DFT results

Al$_{3}$Ga$_{3}$S$_{6}$Se$_{2}$Te (space group Cm, No. 8), +1% isotropic strain within the (001) plane
functional: DFT-LDA
hole effective mass (harmonic mean over directions): 0.752 m_0

Cd$_{3}$MgTe$_{4}$ (space group Amm2, No. 38)
functional: vdW-DF-C09
theoretical VBM–CBM gap: 1.00 eV

ClCoSe (space group P2$_{1}$/m, No. 11)
functional: r²SCAN+rVV10
hole effective mass at 18° from the a* axis: 2.2 m_0
b-axis hole effective mass: 3.3 m_0
valence-band hole effective mass at an angle of 18° to c: 4.8 m_0

CeK$_{2}$MnO$_{4}$ (space group P2/m, No. 10)
functional: r²SCAN+U
stiffness coefficient c$_{44}$: 34.7 GPa
stiffness coefficient c$_{55}$: 34.4 GPa
stiffness coefficient c$_{66}$: 35.1 GPa
stiffness coefficient c$_{15}$: -7.1 GPa
stiffness coefficient c$_{25}$: -4.1 GPa
stiffness coefficient c$_{35}$: -3.7 GPa

BaSn5 (space group P6/mmm)
functional: AM05
lattice constant a: 5.349 angstrom
c lattice constant: 7.046 angstrom
experimental value: a = 5.37, c = 7.097 Å (hexagonal, single crystal, 300 K, single-crystal X-ray diffraction)

Hg$_{2}$S$_{5}$Zn$_{3}$ (space group R3m, No. 160)
functional: GGA-PBEsol
hole effective mass (harmonic mean over directions): 0.250 m_0

Mg2Ir2Ga (space group Immm), 193Ir Mössbauer spectrum
functional: r²SCAN
Ir Mössbauer isomer shift with respect to iridium metal: 0.92 mm/s

LiAg2PuO4 (space group P2/m)
functional: r²SCAN+U
minimum Pu–O interatomic distance: 1.98 angstrom
minimum Li–O interatomic distance: 2.03 angstrom
minimum Ag–O interatomic distance: 2.06 angstrom

AlCa$_{4}$Zn$_{3}$ (space group R$\bar{3}$m, No. 166)
functional: r²SCAN
minimum Ca–Zn interatomic distance: 3.15 angstrom
minimum Ca–Al interatomic distance: 3.19 angstrom

Al$_{5}$NbNi$_{2}$Ti$_{2}$ (space group P4/mbm, No. 127)
functional: r²SCAN
shear modulus: 83.5 GPa
Young's modulus: 210 GPa
Poisson's ratio: 0.26
mass per unit volume: 4.98 g/cm3
B: 146 GPa
universal anisotropy index A^U: 0.36

cubic antiperovskite ClNa$_{3}$O
functional: r²SCAN
K$_{0}$: 37 GPa

SrH2S2 (space group P-3m1), neutral Sr vacancy, 45-atom cell
functional: rVV10
remark: doubtful: the moment doesn't fit the electron count, so bands are partly filled on this k-mesh
net μ$_{spin}$ per cell: 1.89 μB
largest local spin magnetic moment μ$_{spin}$: 0.053 μB

Cu$_{2}$TaZn (space group P4/mmm, No. 123)
functional: r²SCAN
Ta 5d orbital occupancy per atom: 4.3
occupied Ta 5d band center relative to the Fermi level: -2.30 eV
Cu 3d orbital occupancy per atom: 9.7
occupied Cu 3d band center relative to the Fermi level: -3.43 eV
Zn 3d orbital occupancy per atom: 10
occupied Zn 3d band center relative to the Fermi level: -7.59 eV

NaCl-type AsY
functional: r²SCAN
orbital-resolved DOS at E$_{F}$ for Y 4d (eV⁻¹ per Y atom): 0.080
orbital-resolved DOS at E$_{F}$ for As 4s (eV⁻¹ per As atom): 0.00
orbital-resolved DOS at E$_{F}$ for As 4p (eV⁻¹ per As atom): 0.068

BaLaPd2O4 (space group P4/mmm), (101) surface
functional: r²SCAN
WF: 3.17 eV

Ir(111) coating on LaOCl(001)
functional: r²SCAN+rVV10
remark: this method failed a lab check: a work of adhesion's change between two substrates
reversible work per unit area to separate the interface into two free surfaces: 0.60 J/m2
work of adhesion (limited to the metal's work of cohesion): 0.60 J/m2
equilibrium wetting angle θ$_{eq}$: 142 degrees

rocksalt NZr, B diffusing interstitially
functional: r²SCAN
migration barrier for 3D percolation: 2.66 eV

BIr$_{6}$ScSn (space group F$\bar{4}$3m, No. 216)
functional: r²SCAN
mass per unit volume: 16.96 g/cm3
formation energy ΔE$_{cp}$ relative to the most competing phases: 30 meV atom⁻¹
cohesive energy: 6.73 eV atom⁻¹
density of states at the Fermi energy: 0.31 per eV per atom

ClCrO (space group Pmmn, No. 59), using the Hubbard-U-corrected r2SCAN-rVV10 structure
functional: G0W0 from r²SCAN
theoretical VBM–CBM gap: 3.09 eV
experimental value: band gap 2.8 eV

Cs$_{2}$H$_{6}$IrK (space group Fm$\bar{3}$m, No. 225)
functional: PET-MAD-S 1.6 (machine-learned potential)
lowest zone-centre optic mode frequency (negative when imaginary): 77.67 1/cm

Zn2P2Se6 (space group R-3), (0001) surface, ending in 3 Se over P, from the bulk band edges
functional: r²SCAN+rVV10
surface ionization potential (IP): 5.82 eV

Al$_{5}$NbTi$_{4}$ (space group Cm, No. 8), neutral Nb$_\text{i}$ defect, 30-site supercell, all Δμ = 0 relative to the elemental phases
functional: GGA-PBEsol
remark: doubtful: a label or description may not fit the structure that was computed
formation enthalpy: 2.44 eV

wurtzite AlN (space group P63mc)
functional: r²SCAN
remark: without LO-TO splitting
top zone-centre optical mode: 740 1/cm
experimental value: AlN (F-43m): highest zone-centre phonon 646 cm⁻¹ (film, infrared spectroscopic ellipsometry)

Na5Hf2F13 (space group C2/m), O on F's site, site 2d at 0 0.5 0.5
functional: r²SCAN with HSE06 band edges
no-phonon line energy for electron trapping by the defect in charge state 0: 5.17 eV
Franck-Condon shift d$_{FC}$ for capture of an electron by a center of charge 0: 2.30 eV
average phonon energy for electron capture in charge state 0: 39 meV
lower-bound Huang-Rhys factor for capture of an electron by the defect with charge 0: 59.5
peak photon energy emitted if electron capture by the 0 charge state is radiative: 2.88 eV